Calculated properties

When Mn2O8V3 [No. 12] (T/K = 300) is calculated with r2SCAN+U, the phonon frequency below which 50% of the heat is carried is 67 cm⁻¹ and the phonon frequency below which 90% of the heat is carried is 206 cm⁻¹.

When BaO3Sr2 [No. 164] is calculated with r²SCAN, the mean linear expansion coefficient α at 1000 K is 14.4 ppm/K.

We ran r2SCAN+rVV10 on Bi2InK2Na [No. 72] and found that its volume per atom is 35.5 A^3/atom.

When AuPt2S4 [No. 10] is calculated with r²SCAN (remark: without LO-TO splitting), the highest Γ-point phonon frequency is 388 cm⁻¹.

We ran HSE06 with spin–orbit coupling on free holes in Al2As4Ba2Sr [No. 12] and found that its thermoelectric power (TEP) at 900 K with doping of 1e+18 per cubic centimetre is 150 μV K⁻¹, its thermoelectric power (TEP) at 900 K with doping of 1e+19 per cubic centimetre is 453 μV K⁻¹, its thermoelectric power (TEP) at 900 K with doping of 1e+20 per cubic centimetre is 273 μV K⁻¹ and its thermoelectric power (TEP) at 900 K with doping of 1e+21 per cubic centimetre is 100 μV K⁻¹.

When ordered Cd0.75Mg0.25S0.5Te0.5 [No. 160] is calculated with r²SCAN, the lowest optical phonon frequency at Γ (imaginary shown as negative) is 24.29 cm⁻¹ and the κL perpendicular to c at room temperature is 4.362 W m-1 K-1.

We ran HSE06 on LuY2In3O9 [P63cm] and found that its volume per atom is 13.8 A^3/atom.

When the (001) surface of Au4Cu4Ge [I4/mmm] (3.8 Å film) is calculated with PBEsol, the work function is 4.90 eV.

We ran PBEsol on Ti substituting for Mg (Ti_Mg) in cubic MgO2 (1 of 16 replaced) and found that its substitution energy is 0.37 eV.

We ran r²SCAN on Ge4IrPt2 [No. 12] and found that its Fermi-level DOS projected onto Ir 5d orbitals (per eV per Ir atom) is 0.31, its Fermi-level DOS projected onto Pt 5d orbitals (per eV per Pt atom) is 0.14, its Fermi-level DOS projected onto Ge 4s orbitals (per eV per Ge atom) is 0.033 and its Fermi-level DOS projected onto Ge 4p orbitals (per eV per Ge atom) is 0.19.

When Hf2Ga3Al [Cmmm] is calculated with r²SCAN, the shear modulus G is 72.2 GPa, the E-modulus is 179 GPa, the negative ratio of transverse to axial strain is 0.24, the density ρ is 9.54 g/cm^3, the bulk modulus of elasticity is 115 GPa and the universal anisotropy index A^U is 0.10.

When La2NaPaS6 [No. 146] is calculated with r2SCAN+rVV10, the conduction-band density-of-states effective mass is 17 m0, the effective density of states in the conduction band at room temperature is 1.8e+21 cm^-3, the energy of the next conduction band above the lowest one is 0.19 eV, the hole effective mass is 5.7 m0, the hole DOS mass mdh is 14 m0 and the hole effective density of states (Nv) at room temperature is 1.4e+21 cm^-3.

Measurements on unstrained P (black phosphorus (orthorhombic), Cmce) find a band gap of 0.33 eV (4.4 K, scanning tunneling spectroscopy). We ran rev-vdW-DF2 on P [Amm2] (+2% biaxial strain in the (001) plane, other dimensions held) and found that its theoretical minimum direct band gap is 0.915 eV.

We ran r²SCAN on Si2Sn2Zr5 [No. 64] and found that its interband imaginary permittivity ε″ at 0.5 eV is 48, its interband imaginary permittivity ε″ at 0.75 eV is 32, its interband imaginary permittivity ε″ at 1 eV is 27, its interband imaginary permittivity ε″ at 1.25 eV is 29, its interband imaginary permittivity ε″ at 1.5 eV is 22 and its interband imaginary permittivity ε″ at 2 eV is 15.

When Ag2Cs2Te4Zr [No. 21] is calculated with r2SCAN+rVV10, the energy above the hull (EAH) is 0.0 meV per atom, the cohesive energy per atom is 3.59 eV/atom, the density ρ is 5.52 g/cm^3 and the formation energy per atom including spin-orbit coupling is -0.931 eV/atom.

When AgAs2Sc [No. 129] is calculated with r²SCAN, the Fermi-level DOS projected onto Sc 3d orbitals (per eV per Sc atom) is 0.22, the Fermi-level DOS projected onto Ag 4d orbitals (per eV per Ag atom) is 0.053, the Fermi-level DOS projected onto As 4s orbitals (per eV per As atom) is 0.022 and the Fermi-level DOS projected onto As 4p orbitals (per eV per As atom) is 0.32.

We ran r2SCAN+rVV10 on CdGeAs2(101) (I-42d) covered by MgF2(110) (P4_2/mnm) and found that its work of interfacial separation is 0.39 J m⁻², its d_min (film–substrate) is 2.39 Å and its interface dipole potential step ΔV is -0.02 eV.

When Y3CuGeSe7 [P63] (at 600 K) is calculated with r²SCAN, the phonon frequency below which 50% of the heat is carried is 32 cm⁻¹ and the phonon frequency below which 90% of the heat is carried is 101 cm⁻¹.

When CuF3 [No. 148] is calculated with r2SCAN+rVV10, the density ρ is 4.23 g/cm^3 and the cohesive energy per atom is 3.34 eV/atom.

When Gd3SbO3 [C2/m] is calculated with r²SCAN (remark: without scattering by spins), the κ_lat along the a axis at room temperature from the phonon Boltzmann equation in r2SCAN is 2.21 W m-1 K-1, the lattice thermal cond. κ_latt ∥ b (T = 300 K, r2SCAN, Boltzmann eq.) is 3.76 W m-1 K-1, the lattice thermal conductivity κL in the c direction at room temperature from the phonon BTE with the r2SCAN functional is 2.06 W m-1 K-1, the κL (avg., isotopically pure, 300 K, r2SCAN-BTE) is 2.66 W m-1 K-1 and the largest principal value of the r2SCAN BTE lattice thermal conductivity tensor at room temperature is 3.76 W m-1 K-1.

We ran r2SCAN+rVV10 on ZnC2O4·4H2O [P3121] and found that its formation enthalpy is -1.17 eV/atom.

When C13H14MnNO3 [C2] is calculated with r2SCAN+rVV10, the minimum hydrogen–carbon bond distance d_min is 1.08 Å, the minimum carbon–oxygen bond distance d_min is 1.16 Å, the minimum nitrogen–carbon bond distance d_min is 1.36 Å, the first-neighbor distance r(C–C) is 1.40 Å and the minimum manganese–carbon bond distance d_min is 1.75 Å.

When CdFO2Sb [No. 11] (ε_[010] = -1%, uniaxial) is calculated with r2SCAN+D3(BJ), the conduction-band effective mass is 1.09 m0.

When I3NiRb [No. 194] is calculated with r2SCAN+U+rVV10, the separation of the two highest valence bands in the VBM spin channel is 0.06 eV.